With PBEsol+DMFT, we obtain for Fe3Ni3C2 (P312) (2 + 2 superlattice) an electronic specific heat coefficient C_el/T of 67.248 mJ/(mol K²).
Calculations on Lu2NiIrAl4 (Amm2) (1 + 1 superlattice) with PBEsol+DMFT yield an electronic specific heat coefficient C_el/T of 10.968 mJ/(mol K²).
With PBEsol+DMFT, we obtain for TiWS2Se2 (P-3m1) (-0.5% biaxial strain in the (0001) plane) an electronic specific heat coefficient C_el/T of 2.166 mJ/(mol K²).
With PBEsol+DMFT, we obtain for Rh3Co (Pm-3m) an electronic specific heat coefficient C_el/T of 25.212 mJ/(mol K²).
Calculations on Cr5Ge3C (P63/mcm) with PBEsol+DMFT yield an electronic specific heat coefficient C_el/T of 49.806 mJ/(mol K²).
Calculations on ScV2 (P6/mmm) with PBEsol+DMFT yield an electronic specific heat coefficient C_el/T of 9.000 mJ/(mol K²).
Calculations on CaNiPd3Ga6 (P-6m2) with PBEsol+DMFT yield an electronic specific heat coefficient C_el/T of 8.71 mJ/(mol K²).
With PBEsol+DMFT, we obtain for 1T-vanadium disulfide (VS2) an electronic specific heat coefficient C_el/T of 9.957 mJ/(mol K²).
Calculations on CoIn3Ni4 (P4/mmm) with PBEsol+DMFT (remark: doubtful: the result may have an error that comes from the set-up or the analysis) yield an electronic specific heat coefficient C_el/T of 27.904 mJ/(mol K²).
Calculations on HfTi2Mg (P4/mmm) with PBEsol+DMFT yield an electronic specific heat coefficient C_el/T of 10.576 mJ/(mol K²).
With PBEsol+DMFT, we obtain for HfVGe (P4/nmm) an electronic specific heat coefficient C_el/T of 3.252 mJ/(mol K²).
With PBEsol+DMFT, we obtain for A15 Nb3Ga an electronic specific heat coefficient C_el/T of 18.796 mJ/(mol K²). When it is measured, the Sommerfeld coefficient is 46 mJ/(mol K²) (by heat capacity).
Calculations on Ti2ZrMoS8 (P2/m) with PBEsol+DMFT yield an electronic specific heat coefficient C_el/T of 20.69 mJ/(mol K²).
With PBEsol+DMFT, we obtain for Y3Rh2Zn3 (P-62m) an electronic specific heat coefficient C_el/T of 16.608 mJ/(mol K²).
With PBEsol+DMFT, we obtain for NbAuLi (Cmme) an electronic specific heat coefficient C_el/T of 4.005 mJ/(mol K²).
With PBEsol+DMFT, we obtain for YCo (Cmcm) (on the lattice of YGe) an electronic specific heat coefficient C_el/T of 8.600 mJ/(mol K²).
With PBEsol+DMFT, we obtain for La2FeGe4 (Amm2) an electronic specific heat coefficient C_el/T of 32.095 mJ/(mol K²).
With PBEsol+DMFT, we obtain for Hf3NbCN2 (Imm2) an electronic specific heat coefficient C_el/T of 6.965 mJ/(mol K²).
With PBEsol+DMFT, we obtain for anti-CdI2-type dititanium oxide (Ti2O) (P-3m1) (+4.5% shear strain between [0001] and [1-100]) an electronic specific heat coefficient C_el/T of 3.057 mJ/(mol K²).
With PBEsol+DMFT, we obtain for NiAg2CuIn2 (P3m1) an electronic specific heat coefficient C_el/T of 5.670 mJ/(mol K²).
Calculations on FeMn4 (I4/m) (on the lattice of FeNi4) with PBEsol+DMFT yield an electronic specific heat coefficient C_el/T of 37.780 mJ/(mol K²).
Calculations on Cu2VTeS3 (Cm) (+1.5% biaxial strain in the (001) plane) with PBEsol+DMFT yield an electronic specific heat coefficient C_el/T of 11.095 mJ/(mol K²).
Calculations on SnZrV2Se8 (P2/m) (at 1 GPa) with PBEsol+DMFT yield an electronic specific heat coefficient C_el/T of 73.81 mJ/(mol K²).
Calculations on antiperovskite Ti3InN (-2.4% biaxial strain in the (111) plane) with PBEsol+DMFT yield an electronic specific heat coefficient C_el/T of 12.505 mJ/(mol K²).